manganese borohydride (P-4n2) by DFT-HSE06 => electronic permittivity 2.97, refractive index 1.72, birefringence 0.029, reflectance below the gap 0.071, electronic polarisability 8.63 Å³ per formula unit
indium(I) chloride (Cmcm) by r2SCAN+rVV10 => volume 28 Å³ per atom; vs measured: InCl (P213): volume 29.56 Å³/atom (diffraction)
Ga2 Ni8 Sb1 (C2/m) by DFT-r2SCAN => unscreened plasma energy of free electrons 4.39 eV, least unscreened plasma energy over polarisations 4.20 eV, lowest plasmon 17.48 eV, plasmonic quality −ε1/ε2 at 633 nm 0.45, sunlight absorbed by an opaque piece 38 %, daylight through a 10 nm film 32 %
As4 Ba3 Ca1 P4 (Cm) by MACE-MPA-0 (machine-learned potential) (remark: doubtful: it relaxed to a cell whose proportions differ from the given one's by over 8%) => volume 27 Å³ per atom